Computed values

We ran DFT (r2SCAN) on Co5 P3 Sr1 (Cmcm) and found that its cell volume per atom is 13 A^3/atom.
When Cd1 Ga1 Sc1 (P6̄m2) is calculated with vdW-DF2, the cell volume per atom is 22 A^3/atom.
As measured, RhBi2 (P21/c) has a volume of 24.14 Å³/atom (diffraction). When RhBi2 (P21/c) is calculated with DFT (r2SCAN), the cell volume per atom is 25 A^3/atom.
Experimentally, unstrained Ca2 Cu1 O3 (Immm) has a volume of 12.56 Å³/atom (diffraction). When Ca2 Cu1 O3 (Immm) (ε_[001] = +1.5%, uniaxial) is calculated with DFT-PBEsol, the cell volume per atom is 12 A^3/atom.
When TiV3 (Cmmm) is calculated with DFT-PBEsol, the cell volume per atom is 14 A^3/atom.
When Pb3Ga2O6 (I4/mmm) is calculated with DFT (LDA), the cell volume per atom is 14 A^3/atom.
We ran DFT (LDA) on C4 Hf1 Ta3 (Pm3̄m) and found that its cell volume per atom is 11 A^3/atom.
We ran r2SCAN+rVV10 on Bi1 O6 Sb3 (P4₃32) and found that its cell volume per atom is 17 A^3/atom.
When Cd3 F12 K5 (P6̄2m) is calculated with DFT (r2SCAN), the cell volume per atom is 17 A^3/atom.
We ran MACE-MPA-0 (machine-learned potential) on AuAg2Sn (I-4m2) and found that its cell volume per atom is 19 A^3/atom.
When Se1 Si1 (Pnma) is calculated with rev-vdW-DF2, the cell volume per atom is 22 A^3/atom.
We ran r2SCAN+rVV10 on NaCa2PaSe4 (P2/m) and found that its cell volume per atom is 26 A^3/atom.
When elpasolite Rb₂NaGaF₆ is calculated with DFT (r2SCAN), the cell volume per atom is 15 A^3/atom.
We ran r2SCAN+U on Ca2 Fe3 Mn1 O12 Sr2 (Pm) and found that its cell volume per atom is 11 A^3/atom.
We ran DFT-PBEsol on Mn1 O3 Zn2 (P3̄m1) and found that its cell volume per atom is 10 A^3/atom.
Measurements on LiBF4 (P3121) find a volume of 12.67 Å³/atom (200 K, diffraction). When LiBF4 (Cmcm) is calculated with PET-MAD-S 1.6 (machine-learned potential), the cell volume per atom is 10 A^3/atom.